Computed values

Calculations on Bi2 S1 Te2 (space group C2/m) with LDA yield an atomic volume of 30.2 Å3/atom. Measurements on Bi2 S1 Te2 (R-3m) find a volume of 32.29 Å³/atom (diffraction).